First-principles data

KAcTiS4 (P21/m, no. 11)
functional: r2SCAN+rVV10
shortest Ti–S distance: 2.24 angstrom
shortest Ac–S distance: 2.98 angstrom
shortest K–S distance: 3.21 angstrom

α-Al2O3 (R-3c), Si on Al's site next to Ti on Al's site
functional: HSE06
Eb for p-type limit, EF = Ev (> 0 is attractive): -0.36 eV
Eb for EF = Ev + Eg/2 (> 0 is attractive): 0.11 eV
Eb for neutral pair from neutral constituents (> 0 is attractive): 1.97 eV

Ni2Pd4Ge3 (Amm2, no. 38)
functional: r²SCAN
density of states within about 0.2 eV of the Fermi energy: 0.299 states/eV per atom

Cs2Pd3Se4 (Fmmm, no. 69)
functional: HSE06
calculated Eg^dir: 2.08 eV
calculated SOC-corrected band gap: 1.80 eV

Mg2GaSn (P4/mmm, no. 123)
functional: r²SCAN
reflectivity (450 nm): 75 %
reflectivity (550 nm): 75 %
reflectivity (633 nm): 67 %
reflectivity (650 nm): 67 %

YSc4Ni5 (P4/mmm)
functional: r²SCAN
elastic tensor component C11: 174 GPa
elastic tensor component C12: 81.7 GPa
elastic tensor component C13: 72.7 GPa
elastic tensor component C33: 191 GPa
elastic tensor component C44: 42.6 GPa
elastic tensor component C66: 47.2 GPa

Ti3Co4Cu (R-3m, no. 166)
functional: r²SCAN
mean net atomic charge of Ti from Bader analysis: 1.35 e
mean net atomic charge of Co from Bader analysis: -0.93 e
mean net atomic charge of Cu from Bader analysis: -0.34 e

Nb6PtAg (Pm-3, no. 200), lithium substituting for silver (Li_Ag), 1 in 4
functional: r²SCAN
energy of substitution: 0.47 eV

Ag3Ge4Te8 (C2/m, no. 12)
functional: r2SCAN+rVV10
mean net atomic charge of Ag from Bader analysis: 0.17 e
mean net atomic charge of Ge from Bader analysis: 0.42 e
mean net atomic charge of Te from Bader analysis: -0.28 e

SrSnGeO5(110) slab (C2/c, no. 15), terminated by O over Sr
functional: r²SCAN
γ_surf: 1.21 J/m2

amorphous Fe56B22P22 (at.%)
functional: r²SCAN
remark: a learned potential made the glass
mass density: 6.323 g/cc
mean coordination number: 10.535
average bond length d_avg: 2.385 angstrom
formation energy per atom (E_form): -0.054 eV per atom

Hf6AlP2 (P-62c, no. 190)
functional: r2SCAN+rVV10
volume: 18.4 Å3/atom

K3AuBr2 (I4/mmm)
functional: HSE06
calculated band gap: 3.50 eV

Al8P4As3Sb (P3m1, no. 156), -1.5% uniaxial strain along [11-20]
functional: r2SCAN+SOC
volume: 22.2 Å3/atom

La2PtSi2 (C2/m, no. 12)
functional: r²SCAN
ρ: 7.40 g/cc
decomposition energy ΔEd (compound minus competing phases): 16 meV atom⁻¹
cohesive energy: 5.64 eV per atom
total DOS at the Fermi energy: 0.44 per eV per atom

RbNp(AsO4)2 (R-3, no. 148)
functional: r²SCAN
ΔHf: -2.02 eV per atom

HgTa2O6 (Pbcn, no. 60)
functional: HSE06
calculated band gap: 4.56 eV

La4BiAsS2 (P2/m, no. 10)
functional: r2SCAN+rVV10
ΔHf: -1.98 eV per atom

monoclinic La2SiO5(10-1) slab, terminated by O over 2 O and La
functional: r²SCAN
energy of occupied surface states above the valence band maximum: 0.20 eV
scalar surface stress ½ Tr f (positive if tensile): 0.5 N/m

Re5Fe (Cmmm, no. 65)
functional: PET-OMat-S (machine-learned potential)
volume: 14.4 Å3/atom

Mg3TeSe2 (Cc, no. 9)
functional: r2SCAN+rVV10
bulk modulus B: 46 GPa

SrPtAl3 (Pnma, no. 62)
functional: r²SCAN
shortest Pt–Al distance: 2.44 angstrom
shortest Sr–Al distance: 3.21 angstrom

C24H26Cl14N4Si (C2/m, no. 12)
functional: r2SCAN+rVV10
hull distance: 312 meV atom⁻¹
cohesive energy: 4.35 eV per atom
ρ: 1.62 g/cc

rock-salt ZnS (Fm-3m, no. 225)
functional: HSE06
calculated band gap: 0.73 eV
experiment: ZnS (phase not stated): band gap = 3.7 eV (bulk)

KCuZrSe3 (Cmcm, no. 63), magnesium substituting for copper (Mg_Cu), in the growth that favours it most
functional: r2SCAN with HSE06 band edges
E_form at the VBM (q = +1): -0.27 eV
E_form at the VBM (q = 0): 0.74 eV

Cs2VBr4F2 (C2/m, no. 12)
functional: HSE06
size of the largest magnetic moment inside any vanadium atomic sphere: 0.77 μB

Ag2UO4 (Cmmm, no. 65)
functional: LDA+U
effective mass of electrons: 0.93 m_e

RbMoO(PO4)Cl (P4/nmm)
functional: r2SCAN+U
Neel temperature: 3.9 K
T_MFA: 9.4 K
θCW: -3.2 K
bandwidth of the spin-wave dispersion: 6.5 meV
fastest spin-wave speed: 4.5 km s⁻¹
experiment: Néel temperature = 7.8 K (by heat capacity, on a single crystal)

K2TlVSe4 (I-42m, no. 121)
functional: GGA-PBEsol
remark: doubtful
mean high-frequency relative permittivity: 6.839
polarization-averaged long-wavelength refractive index: 2.615

Rb4Ce3DyS8 (R-3m)
functional: r2SCAN+rVV10
E(VB) − E(VB−1) in the spin channel of the valence-band maximum: 0.00 eV
energy spacing ΔE between the α- and β-spin valence-band tops: 0.03 eV

TaNb2Mo3 (P4/mmm, no. 123)
functional: r²SCAN
total e–ph coupling constant: 0.28
relative contribution of the three lowest phonon branches to λ: 21 %
superconducting transition temperature: 0.00 K
Tc (anisotropic): 0.00 K
γ (with electron-phonon mass enhancement): 10 mJ/(K² mol of formula units)
density of states at the Fermi level for both spins: 0.55 per eV per atom

Ta3Si5C8 (P3m1)
functional: r²SCAN
ΔHf: -0.08 eV per atom